Calculations on AgI₃O₉Pd (space group P1̄) with r2SCAN+rVV10 yield a cell volume per atom of 15.0 Å^3/atom. As measured, it has a volume of 15.61 Å³/atom (173 K, diffraction). With r²SCAN, we obtain for In₅IrPr (space group P4/mmm) a cell volume per atom of 23.8 Å^3/atom. With HISS, we obtain for AuHf₄Pt₃ (space group Pm) a cell volume per atom of 18.9 Å^3/atom. Calculations on AlCl₆LiYb (space group P3̄1c) with r²SCAN yield a cell volume per atom of 22.4 Å^3/atom. With r2SCAN+U, we obtain for BaMnO₄Y (space group Pnma) a cell volume per atom of 13.7 Å^3/atom. Calculations on I₆Li₂RbSb (space group R3̄) with r2SCAN+rVV10 yield a cell volume per atom of 41.3 Å^3/atom. Calculations on VWCr14 (space group Cmmm) with r²SCAN yield a cell volume per atom of 13.1 Å^3/atom. Calculations on MnHC₂O₃ (space group P2₁/c) with r²SCAN yield a cell volume per atom of 10.4 Å^3/atom.